Calculations on Mn2PdPt (space group I4/mmm) with DFT (r2SCAN) yield a sizes of spin moments (with spin-orbit coupling, Mn) of 4.07 μB.

Calculations on Cm2SiAt2 (space group P-3m1) with r²SCAN+rVV10 yield a calculated band gap of 0.00 eV.

With DFT (PBEsol), we obtain for 3C-SiC (space group F-43m) (remark: without LO-TO splitting) a top optical phonon of 787 cm⁻¹. Experimentally, SiC (F-43m) has a highest zone-centre phonon of 797.5 cm⁻¹ (3C (zinc blende), 292 K, FTIR reflectance).

With r²SCAN+rVV10 with HSE06 band edges, we obtain for Fm-3m Li2Se(110) on I-42d AgInS2(101) a valence offset (film less substrate) of -0.297 eV and a conduction offset (film less substrate) of 1.93 eV.

Calculations on SiO2 (space group P21) with HSE06+BSE yield a binding energy of the lowest direct exciton of 1.316 eV and a refractive index at 589 nm with excitons of 1.538. When SiO2 (amorphous, fused silica) is measured, the refractive index is 1.484 (at 313.2 nm). When SiO2 (α-quartz, P3121) is measured, the exciton binding energy is 0.6 eV (single crystal, approximate, absorption edge minus first exciton peak).

Calculations on Tl2CdGeTe4 (space group I-42m) with r²SCAN+rVV10 yield a volume of 31.6 Å³ per atom. In the lab, it shows a volume of 31.08 Å³/atom (175 K, diffraction).

Calculations on Ca2FePt4Ge3 (space group P-4m2) with DFT (r2SCAN) yield a states at the Fermi level per eV per atom of its element (Ca 3d) of 0.34, a states at the Fermi level per eV per atom of its element (Fe 3d) of 0.90, a states at the Fermi level per eV per atom of its element (Pt 5d) of 0.45, a states at the Fermi level per eV per atom of its element (Ge 4s) of 0.041 and a states at the Fermi level per eV per atom of its element (Ge 4p) of 0.52.

Calculations on Ti3Mn4Al (space group Im-3m) (double counting: fixed, bands: r2scan, kelvin: 600) with r²SCAN+DMFT at 600 K with a fixed double counting, paramagnetic yield a paramagnet's gap by DMFT of 0.0 eV, a paramagnet's largest lasting local moment along one axis by DMFT of 0.68 μB and a largest instantaneous local moment along one axis by DMFT of 1.97 μB.

With DFT (r2SCAN), we obtain for MoRh2Pt (space group Pmm2) (+0.75% uniaxial strain along [010]) a lattice constant a of 2.749 Å, a lattice constant b of 4.406 Å, a lattice constant c of 4.805 Å, a density of 14.17 g/cm³, a mean distance to the nearest neighbour of 2.694 Å and a shortest distance from Mo to its first shell of neighbours of 2.682 Å.

Calculations on Sr2RuNbO6 (space group I4/m) (at 600 K) with DFT (r2SCAN) yield a frequency below which heat is carried in 100 nm grains (50%) of 142 cm-1 and a frequency below which heat is carried in 100 nm grains (90%) of 338 cm-1.

Calculations on BaMg2As2O8 (space group R-3) (at 1.5 GPa) with DFT (r2SCAN) yield a change in volume of -2.624 %.

With hybrid DFT (HSE06), we obtain for the point defect V_Se in CdSe (space group P63mc) (on the 2b lattice site, (x, y, z) = (1/3, 2/3, 0.44)) (remark: further charges may be stable) a transition level above valence band (+2/0) of 1.12 eV and a transition level below conduction band (+2/0) of 0.43 eV.

With HSE06 with spin–orbit coupling, we obtain for the junction between Ge0.96875Si0.03125 and Ge0.125Si0.875 grown on Si(001) an electron barrier from the first layer into the second of -0.344 eV, a hole barrier from the first layer into the second of 0.883 eV, a calculated first layer's gap of 0.483 eV and a calculated second layer's gap of 1.022 eV.

With DFT (r2SCAN), we obtain for CaHgPb (space group P63/mmc) a reflectance (450 nm) of 63 %, a reflectance (550 nm) of 67 %, a reflectance (633 nm) of 70 % and a reflectance (650 nm) of 69 %.

Calculations on SOI2 (space group P21/m) (on the lattice of SOBr2) with PBEsol+D3 yield a calculated band gap of 0.81 eV.

Calculations on sylvanite AgAuTe4 with revPBE+D3 yield an energy of formation of -0.04 eV per atom.

Calculations on the Cs2V5O13(1 1 0) surface (space group I4mm) (top layer O, then O, half a layer of Cs, V and 2 O) with r²SCAN+U yield a moment within spheres of topmost atoms (V) of 0.00 μB.

With hybrid DFT (HSE06), we obtain for Cs2HfS3 (space group Cmcm) a calculated least direct gap of 2.93 eV, a calculated band gap with spin-orbit coupling of 2.92 eV and a calculated least direct gap with spin-orbit coupling of 2.92 eV.

With DFT (r2SCAN), we obtain for Ba3Pt2Cu (space group Pnma) a calculated band gap of 0.00 eV.

With DFT (r2SCAN), we obtain for hexacelsian (BaAl2Si2O8) (space group P-3) an electron density of states mass of 0.50 m_e, an effective density of conduction states at 300 K of 8.8e+18 per cm³, a distance to the next conduction band of 1.69 eV, a hole mass of 8.1 m_e, a hole density of states mass of 16 m_e and an effective density of valence states at 300 K of 1.6e+21 per cm³.

With DFT (r2SCAN), we obtain for Tl3Al2F9 (space group R-3c) an energy of formation of -3.04 eV per atom.

With DFT (PBEsol), we obtain for Pb2Si3O8 (space group C2/m) (remark: doubtful: it relaxed to a cell whose proportions differ from the given one's by over 8%) a calculated smallest direct gap of 3.330 eV.

With DFT (r2SCAN), we obtain for BaCa2ZnS4 (space group Cmcm) a mean Bader basin volume (Ba) of 26.8 Å³, a mean Bader basin volume (Ca) of 13.3 Å³, a mean Bader basin volume (Zn) of 12.7 Å³ and a mean Bader basin volume (S) of 32.0 Å³.

With hybrid DFT (HSE06), we obtain for interstitial Mo in scheelite-type CaMoO4 (space group I41/a) a zero phonon line (electron capture at charge +3) of 2.90 eV, a relaxation energy (electron capture at charge +3) of 1.12 eV, a mean phonon energy (electron capture at charge +3) of 53 meV, a lower bound on the Huang Rhys factor (electron capture at charge +3) of 21.3, a classical barrier to nonradiative capture (electron capture at charge +3) of 0.71 eV and an emission peak if radiative (electron capture at charge +3) of 1.78 eV.